Within HSE06+SOC, GaMnInF6 (space group P312) is found to have a largest spin moment on one atom of 4.649 μB and a largest orbital moment on one atom, in size of 0.000 μB. Pb2Co2Ir2FeMn (space group P-4m2) was studied in BEEF-vdW, where its largest spin moment on one atom equals 3.735 μB. VAu3 (space group Pm-3m) was studied in DFT-PBEsol, where its largest spin moment on one atom equals 2.481 μB. C16H24Br4CuN2 (space group C2) (lattice fixed to that of C16H24Cl4CuN2) was studied in TPSSh, where its largest spin moment on one atom equals 0.486 μB. MnZn6O8 (space group Fm-3m) was studied in DFT (LDA), where its largest spin moment on one atom equals 2.709 μB. NiSr (space group P6_3/mmc) (lattice fixed to that of BaNi) was studied in DFT (LDA), where its largest spin moment on one atom equals 0.095 μB. Within PBEsol+U, SrBiFeNbO6 (space group R3) (-0.75% biaxial strain in the (0001) plane) is found to have a largest spin moment on one atom of 3.786 μB. Within HSE06+D3(BJ), Pt2Ti2VS10 (space group P-3m1) is found to have a largest spin moment on one atom of 1.260 μB. Within PBEsol+SOC, MnAgNaH6 (space group F-43m) is found to have a largest spin moment on one atom of 2.872 μB and a largest orbital moment on one atom, in size of 0.010 μB. Within hybrid DFT (HSE06), Fe2Te3O12 (space group P2_1/c) (remark: not the ground state) is found to have a largest spin moment on one atom of 4.212 μB. A 2D form of AmOBr (biaxial strain ε∥ = +1.5%) was studied in PBEsol+U, where its largest spin moment on one atom equals 5.370 μB, its energy relative to the unstrained cell equals 4.237 meV/atom and its mean in-plane stress, positive in tension equals 1.776 N/m. The (1 1 0) facet of MnCs2Cl6 (space group Fm-3m) (film 7.2 angstroms in thickness) was studied in WC, where its largest spin moment on one atom equals 2.917 μB. Within HSE12s, ScNiO3 (space group R3c) is found to have a largest spin moment on one atom of 1.381 μB. C30H15IN9 (space group P1) was studied in r2SCAN+D3(BJ), where its largest spin moment on one atom equals 0.092 μB. Within hybrid DFT (HSE06), CrFBr2 (space group Immm) is found to have a largest spin moment on one atom of 2.979 μB. Within HSE06+D3, O (space group P42/mnm) (at 2 GPa) is found to have a largest spin moment on one atom of 0.830 μB and a median energy of the optical transitions of 17.22 eV. CuCs3F6 (space group P-1) (at 2 GPa) was studied in r2SCAN+D3(BJ)-ATM, where its largest spin moment on one atom equals 1.226 μB. GdNaSe2 (space group R-3m) was studied in DFT (r2SCAN), where its largest spin moment on one atom equals 7.020 μB. LaCmCl6 (space group P-6) was studied in DFT (r2SCAN), where its largest spin moment on one atom equals 6.525 μB. Ni2SiO4 spinel was studied in DFT (LDA), where its largest spin moment on one atom equals 1.558 μB. As measured, Ni2SiO4 (Pnma) has an ordered moment of 2.03 μB (for Ni, 2 K, neutron powder diffraction). The (11-20) facet of FeRbO6I (space group P312) (film 5.0 angstroms in thickness) was studied in DFT (r2SCAN), where its largest spin moment on one atom equals 2.802 μB. Within TM, C4H12CuN2O6 (space group C2/c) is found to have a largest spin moment on one atom of 0.632 μB. NaLiCoS2 (space group Cm) was studied in DFT (LDA), where its largest spin moment on one atom equals 1.877 μB. Within LAK, AlCoNO (space group Pmc2_1) (remark: not the ground state) is found to have a largest spin moment on one atom of 2.622 μB. Within DFT-PBEsol, NbMoTiO6 (space group P-31c) (remark: not the ground state) is found to have a largest spin moment on one atom of 1.646 μB. CoZnTe2 (space group P-4m2) was studied in rVV10, where its largest spin moment on one atom equals 1.755 μB. Within DFT-PBEsol, SnFeRuZr (space group F-43m) (lattice fixed to that of ZrRuFeGe) is found to have a largest spin moment on one atom of 0.000 μB, a Poisson's ratio (Hill average) of 0.303, a longitudinal speed of sound in a polycrystal of 6.732 km/s, a transverse speed of sound in a polycrystal of 3.577 km/s and an elastic Debye temperature of 492.2 K. Within DFT (LDA), a 2D form of PtMnSe4 (space group C2/m) (1 monolayer) (remark: not the ground state) is found to have a largest spin moment on one atom of 2.968 μB. Within DFT-PBEsol, Ni2NpSi2 (space group I4/mmm) is found to have a largest spin moment on one atom of 3.354 μB. Within PBEsol+SOC, UKO3 (space group Pm-3m) (remark: doubtful: the moment doesn't fit the electron count, so bands are partly filled on this k-mesh) is found to have a largest spin moment on one atom of 0.817 μB and a largest orbital moment on one atom, in size of 0.906 μB. Experiment gives UKO3 (Pm-3m) an ordered moment of 0.2 μB (for U, roughly, at a low temperature, by neutron diffraction, on a powder). Within DFT (LDA), a neutral P-on-Al antisite in AlGa2BP4 (space group P3m1) (32-site supercell) is found to have a largest spin moment on one atom of 0.000 μB. Within PBE+U, Fe6GdGe6 (space group Cmcm) is found to have a largest spin moment on one atom of 6.950 μB.